Calculated properties

Q: What does a Pourbaix diagram (r2SCAN, with tabulated energies of ions and oxides) give for hexagonal TlCdZr₁₂C₆Te₄ [P6̄] (pH: 7)?
A: The ΔG_pbx (pH 7, 1.23 V) is 6.40 eV per atom, the dissolved plus gaseous atom fraction on an O- and H-free basis (pH = 7, E = 1.23 V) is 40 % and the V(O-containing solid products)/V(parent) at pH 7, E = 1.23 V is 1.2.

Task: estimate the a Pourbaix diagram (r2SCAN, with tabulated energies of ions and oxides) result for orthorhombic titanium tungsten cobalt boride (TiW₂CoB₃) [Cmcm] (pH: 7).
Answer: ΔG_pbx (pH 7, 1.23 V) 6.33 eV per atom, dissolved plus gaseous atom fraction on an O- and H-free basis (pH = 7, E = 1.23 V) 71 % and V(O-containing solid products)/V(parent) at pH 7, E = 1.23 V 0.9